Calculated properties

[HSE] AlCaRbS3 (Cmcm, orthorhombic): calculated smallest direct gap = 3.62 eV, calculated band gap with SOC = 3.62 eV
[HSE] SrCu2Se2 (I4/mmm): calculated smallest direct gap = 1.83 eV, calculated band gap with SOC = 1.82 eV
[HSE] Ta3PrO9 (P2_1/m, monoclinic) (remark: 4f levels left out): calculated smallest direct gap = 4.92 eV, calculated band gap with SOC = 4.70 eV, calculated minimum vertical band gap in the presence of SOC = 4.85 eV
[HSE] CsTiVF6 (Imma): calculated smallest direct gap = 1.77 eV
[HSE] GaZrF7 (Pnma): calculated smallest direct gap = 8.00 eV
[HSE] PuNa2SbS4 (P2/m, monoclinic): calculated smallest direct gap = 2.13 eV
[HSE] Sr2InSbO6 (C2/m): calculated smallest direct gap = 3.54 eV, calculated band gap with SOC = 3.50 eV, calculated minimum vertical band gap in the presence of SOC = 3.55 eV [expt.: Sr2InSbO6 (P21/c): optical gap 4.0 eV (roughly, leaving aside a weak absorption at lower energies, at room temperature, by diffuse reflectance, on a powder); Sr2InSbO6 (P21/c): band gap 4.2 eV (powder, diffuse reflectance)]
[r²SCAN+U] V2ZrO5 (Cmcm, orthorhombic): calculated smallest direct gap = 0.63 eV
[HSE] UBiK2O6 (P4/m, tetragonal): calculated smallest direct gap = 2.00 eV, calculated band gap with SOC = 1.86 eV, calculated minimum vertical band gap in the presence of SOC = 1.91 eV
[r²SCAN+rVV10] Al2Ag2Te3S (C2, monoclinic): calculated smallest direct gap = 1.70 eV, calculated band gap with SOC = 1.61 eV
[HSE] Ra2CdO3 (Pnma): calculated smallest direct gap = 2.96 eV, calculated band gap with SOC = 2.90 eV
[r²SCAN+U] Pt3MnO6 (Cmmm, orthorhombic): calculated smallest direct gap = 0.49 eV, calculated band gap with SOC = 0.45 eV
[HSE] UIBr6 (C2/m, monoclinic): calculated smallest direct gap = 2.28 eV
[r²SCAN+U] VSrF5 (P2_1/c, monoclinic): calculated smallest direct gap = 1.82 eV
[HSE] VCuP2S6 (P1, triclinic): calculated smallest direct gap = 2.01 eV
[r²SCAN] BiRuTe (P21/c): calculated smallest direct gap = 0.69 eV, calculated band gap with SOC = 0.41 eV
[HSE] NpCuTl2Cl8 (P2/m, monoclinic): calculated smallest direct gap = 1.79 eV
[HSE] MnCoNiF6 (P4_2nm, tetragonal): calculated smallest direct gap = 4.86 eV
[HSE] orthorhombic magnesium germanium nitride: calculated smallest direct gap = 4.18 eV, ρ_calc = 4.43 g/cc, energy relative to competing phases = -249 meV atom⁻¹ [expt.: density 4.41 g/cm³ (X-ray density, X-ray powder diffraction); MgGeN2 (Pna21): band gap 4.28 eV (film, optical transmittance)]
[HSE] AgLiNa2Se2 (Ibam, orthorhombic): calculated smallest direct gap = 1.85 eV, calculated band gap with SOC = 1.82 eV
[DD-RSH-CAM] Ba3Ho2P4S16 (Pbcn), on the r2SCAN structure (remark: 4f levels left out): calculated smallest direct gap = 4.15 eV
[HSE] Pb2Tl2O3 (C2/c, monoclinic): calculated smallest direct gap = 2.17 eV, calculated band gap with SOC = 1.91 eV, calculated minimum vertical band gap in the presence of SOC = 2.14 eV
[r²SCAN0] InCsCl3 (I4/m, tetragonal), r2SCAN+rVV10 optimized structure: calculated smallest direct gap = 3.53 eV [expt.: optical gap 2.9 eV (charge-ordered distorted double perovskite, 300 K, optical absorbance in diamond anvil cell)]
[r²SCAN+rVV10] ordered MgSe0.6S0.4 (C2, monoclinic): calculated smallest direct gap = 3.53 eV